DFT results

At the DFT-r2SCAN level, CoPd2Ag (space group R-3m) shows a size of the Pd NMR quadrupolar coupling C_Q of 86.5 MHz, a highest Pd NQR frequency of 25.9 MHz, a zz component of the Ag electric-field-gradient tensor in its principal axis system of -1.01 ×10²¹ V/m² and an Ag quadrupolar asymmetry parameter η_Q of 0.00.

At the DFT-r2SCAN level, Re3TcC2 (space group P-3m1) shows a theoretical energy band gap of 0.0 eV.

At the rev-vdW-DF2 level, I (space group I4/mmm) (P = 4 GPa) shows a V/N of 33 Å^3/atom. When I (Cmce) at ambient pressure is measured, the volume is 42.63 Å³/atom (diffraction).

According to r²SCAN with spin–orbit coupling, electrons in KSn2Cl5 (space group I4/mcm) has a S (600 K, doping 1e+18 cm⁻³) of -599 μV/K, a S (600 K, doping 1e+19 cm⁻³) of -402 μV/K, a S (600 K, doping 1e+20 cm⁻³) of -212 μV/K and a S (600 K, doping 1e+21 cm⁻³) of -102 μV/K.